Simulation summary

| formula | symmetry | system | measured | functional | remark | result |
|---|---|---|---|---|---|---|
| W3Te4Se2 | C2/c | - | - | HSE06 | - | calculated minimum direct band gap 1.71 eV; crystallographic density Dx 8.60 g/cc; decomposition energy (negative if stable) 32 meV atom⁻¹ |
| Sc4SnTe3 | I4/mmm | - | - | r2SCAN+rVV10 | - | unscreened Drude plasma frequency ħω_p 3.86 eV; lowest of the three principal unscreened plasma energies 3.43 eV; lowest plasmon energy 16.24 eV; αs (opaque sample) 58 %; visible light transmittance of a 10 nm film 39 %; spectral width of the hyperbolic regime 0.00 eV |
| Tl2MgCl2I2 | I4/mmm | at 1.5 GPa | - | HSE06 | - | calculated band gap Eg 3.82 eV |
| Sr4Hf3ZrO12 | P-1 | p-type carriers | - | HSE06 + spin-orbit coupling | - | maximum power factor per unit relaxation time (PF/τ) at room temperature 30 ×10¹⁰ W/(m K² s); maximum power factor per unit relaxation time (PF/τ) at 600 K 44 ×10¹⁰ W/(m K² s) |
| C5H6CdCl3N3O2 | C2/c | - | - | r2SCAN+rVV10 | - | calculated minimum direct band gap 2.55 eV |
| Mn2AsP | P-6m2 | - | - | r2SCAN | - | number of electrons in occupied 3d states per Mn atom 5.6; normalized first moment of the occupied Mn 3d projected density of states about EF -3.34 eV; number of electrons in occupied 4s states per As atom 1.7; normalized first moment of the occupied As 4s projected density of states about EF -11.77 eV; number of electrons in occupied 4p states per As atom 3.9; normalized first moment of the occupied As 4p projected density of states about EF -3.99 eV |
| CaSb2O6(10-11) on a SnSe2(0001) substrate | - | - | - | r2SCAN+rVV10 | - | ideal work of separation (W_sep) 0.34 J m-2; minimum interfacial distance 2.88 Å; dipole-induced potential shift at the interface 0.60 eV |
| CaAg11Zn | C2/m | - | - | r2SCAN | - | principal EFG component Vzz at the Ca site -0.10 ×10²¹ V/m²; quadrupole asymmetry parameter for calcium 0.81; unsigned quadrupole coupling constant (QCC) of Ca 0.099 MHz; highest ν_NQR(Ca) 0.020 MHz; principal EFG component Vzz at the Zn site -4.77 ×10²¹ V/m²; quadrupole asymmetry parameter for zinc 0.25 |
| Ca2V2O7(O2) | C2/c | - | - | r2SCAN | - | distance to the convex hull 33 meV atom⁻¹; cohesive energy Ec 5.53 eV per atom; crystallographic density Dx 2.77 g/cc |
| Ca2VF8 | C2/m | - | - | r2SCAN+U | - | Pugh's ductility index (B/G) 2.61; longitudinal sound velocity 5.90 km/s; vt 2.97 km/s; average sound velocity 3.33 km/s; Debye temperature 421 K; minimum lattice contribution to the thermal conductivity 1.2 W/(m·K) |
| Y6ZnSi2S14 | P3 | - | - | r2SCAN | - | Si–S nearest-neighbor distance 2.10 Å; Zn–S nearest-neighbor distance 2.49 Å; Y–S nearest-neighbor distance 2.72 Å |
| La3Pd2Pt2Ga4 | Immm | - | - | HSE06 | - | cell volume per atom 21.4 Å3/atom |
| AgCrO3F | C2/m | - | - | r2SCAN | - | number of electrons in occupied 2p states per F atom 5.5; centre of gravity of the occupied F 2p states with respect to the top of the valence band -4.77 eV |
| Co2FeAl | Fm-3m | -3% biaxial strain in the (001) plane, other dimensions held | CoFe0.5Al0.5 (Pm-3m): ordered moment = 2.68 μB (film, 10 nm, for Fe, 300 K, XMCD sum rules) | HSE06 | - | electronic DOS in a window of about ±0.2 eV centered on the Fermi energy 0.145 states/eV per atom; spin polarisation in the vicinity of the Fermi level 89.65 %; highest spin moment of any atom 3.134 Bohr magnetons; energy difference ΔE with respect to the unstrained lattice 26.10 meV atom⁻¹; mean in-plane stress (negative in compression) -14.03 GPa |
| Gd2S3-type yttrium oxide | Pnma | - | Y2O3 (bixbyite, Ia-3): band gap = 5.5 eV | HSE06 | - | calculated band gap Eg 4.27 eV |
| monolayer WS2 on Cu(111) | - | - | - | r2SCAN+rVV10 with HSE06 band edges | this method failed a lab check: a barrier's change between two contacts, against spectra | electron injection barrier 0.548 eV; hole injection barrier 1.52 eV |